Laboratory data

Q: What unit cell volume has been measured for KZr2(PO4)3 (kosnarite, R-3c, hexagonal axes, Z = 6, approximate, rounded value, hexagonal setting)?
A: 1567 Å³, or 14.51 Å³ per atom.

Q: What unit cell volume has been measured for ErAu (Pm-3m, Z = 1, diffraction)?
A: 44.16 Å³, or 22.08 Å³ per atom.

Task: give the experimental result for CdPH6C4N2ClO4 (P-1, Z = 2, 293 K, diffraction).
Answer: unit cell volume 427.1 Å³, or 11.24 Å³ per atom

Task: give the experimental result for SrAl12O19 (magnetoplumbite, P63/mmc, Z = 2).
Answer: unit cell volume 588.7 Å³, or 9.20 Å³ per atom

Task: give the experimental result for Bi2BaNb2O9 (Aurivillius, tetragonal, I4/mmm, Z = 2).
Answer: unit cell volume 397.8 Å³, or 14.21 Å³ per atom

Task: give the experimental result for NbCr2 (P63/mmc, Z = 4, experimental value quoted from Pearson's Handbook).
Answer: unit cell volume 170.9 Å³, or 14.24 Å³ per atom

Task: give the experimental result for CuW3Cl7 (Pn-3, Z = 8, 293 K, diffraction).
Answer: unit cell volume 2100 Å³, or 23.86 Å³ per atom

Q: What unit cell volume has been measured for TbNi3Ga2 (alloy, P6/mmm, Z = 3, 1.5 K, neutron powder diffraction)?
A: 269.7 Å³, or 14.98 Å³ per atom.

Q: What unit cell volume has been measured for C10H8Cl2F2N2Pt (P-1, Z = 1, 150 K, diffraction)?
A: 298.6 Å³, or 11.95 Å³ per atom.

Q: What unit cell volume has been measured for CsCO2N6 (P21/c, Z = 4, 173 K, diffraction)?
A: 612.8 Å³, or 15.32 Å³ per atom.

Task: give the experimental result for W (bcc, Im-3m, 2 atoms per cell, 298 K, average of several determinations, X-ray diffraction).
Answer: unit cell volume 31.71 Å³, or 15.85 Å³ per atom

Task: give the experimental result for KHI2F12 (I4/mcm, 64 atoms per cell, 113 K, diffraction).
Answer: unit cell volume 993.7 Å³, or 15.53 Å³ per atom

Q: What unit cell volume has been measured for PtSbTe (P213, 12 atoms per cell)?
A: 272.1 Å³, or 22.67 Å³ per atom.

Task: give the experimental result for Na2SeO4 (Fddd, 56 atoms per cell, diffraction).
Answer: unit cell volume 780.4 Å³, or 13.94 Å³ per atom

Q: What unit cell volume has been measured for Nd2Ir2O7 (cubic pyrochlore, Fd-3m, Z = 8, 4 K, neutron powder diffraction refinement)?
A: 1112 Å³, or 12.63 Å³ per atom.

Q: What unit cell volume has been measured for CaNi4B (P6/mmm, 12 atoms per cell, diffraction)?
A: 152.1 Å³, or 12.68 Å³ per atom.